Computed values

In experiments on bulk GaNb4Se8 (cubic lacunar spinel (high-temperature phase), F-43m), the band gap is 0.12 eV (single crystal, four-probe dc resistivity). DFT (PBEsol) predicts that GaNb4Se8(001) surface (#216) (5.2 Å thick layer) has a theoretical band gap of 0.00 eV.
hybrid DFT (HSE06) predicts that NbO2(CNO) (C2) has a theoretical band gap of 3.36 eV.
GLLB-SC predicts that Ge2Bi2Te5 (Cm) has a theoretical band gap of 0.58 eV.
DFT (PBE) predicts that CdZnTe2 (#160) has a theoretical band gap of 0.63 eV.
RPBE+D3 gives defect chalcopyrite CdAl2Te4 ((001) plane strained biaxially by -1.5%) a theoretical band gap of 1.64 eV.
Experimentally, BeS (F-43m) has a band gap of 5.5 eV. HSE06@PBE predicts that zinc-blende BeS has a theoretical band gap of 4.05 eV.
DD-r²SCANH gives Mg2TiO4 (#62) a theoretical band gap of 7.70 eV.
PW91 predicts that RbScS2 (#166) has a theoretical band gap of 1.71 eV.
When LiBO2 (P21/c) is measured, the optical gap is 7.56 eV (vacuum-UV transmission cutoff). HSE06@PBE gives LiBO2 (P21/c) a theoretical band gap of 7.45 eV.
hybrid DFT (HSE06) gives Al(SeH)Se (#28) a theoretical band gap of 3.95 eV.
Measurements on Ba0.5Sr0.5TiO3 (alloy, Pm-3m) find an optical gap of 3.05 eV (film, spin-coated at 5500 rpm on Si(100), annealed 850 C, reflectance Tauc plot). hybrid DFT (HSE06) gives BaSrTi2O6 (#8) ((001) plane strained biaxially by -1%) a theoretical band gap of 3.38 eV.
DFT (PBE) predicts that the (110) surface of NiSi2 (Fm-3m) (9.5 Å film) has a theoretical band gap of 0.00 eV.